crystal, symmetry, theory, result, lab value
Mn₃FeCo₂Ni₆, "Pmm2, #25", GGA-PBEsol, longest Co–neighbour distance in the first coordination sphere 2.494 angstrom, -
Sr₂Rh₃PtSb₄, "P-4m2, #115", r²SCAN, electronic density of states N(E_F) with SO coupling 0.50 per eV per atom, -
LaP₂ (lanthanum diphosphide), "P2₁/c, #14", r²SCAN, principal EFG component V_zz at the La site -6.96 ×10²¹ V/m²; η of the EFG at La 1; magnitude of the La quadrupole coupling constant 34.7 MHz; highest nuclear quadrupole resonance frequency of lanthanum 6.63 MHz, -
Rb₂CoF₆, "Fm-3m, #225", r²SCAN, volume 17.0 Å³ per atom, volume 16.82 Å³/atom (diffraction)